Simulation summary

compound  symmetry  system  expt.  theory  atomic volume [Å³/atom]
trigonal TlNpTiCl6  P-31c, #163  -  -  r²SCAN+U  32
Ba5GaI4  I4/m  -  -  r²SCAN+rVV10  43
orthorhombic C4H6I2N2Zn  Cmcm, #63  under an applied pressure of 2 GPa  C4H6I2N2Zn (Cmcm) at ambient pressure: volume = 17.37 Å³/atom (220 K, diffraction)  r²SCAN+rVV10  15
Au2TaTe4  I-42m  -  -  r²SCAN+rVV10  31
spinel CdIn2O4  Fd-3m  -  volume = 13.75 Å³/atom (diffraction)  r²SCAN+rVV10  14
monoclinic Sr2Ca2Co3FeO12  Pm, #6  -  -  r²SCAN+U  11
rhombohedral TaNb4N5  R-3m, #166  under an applied pressure of 6 GPa  -  SevenNet-0 (machine-learned potential)  11
Ba2HOI  P3m1  -  -  r²SCAN+rVV10  28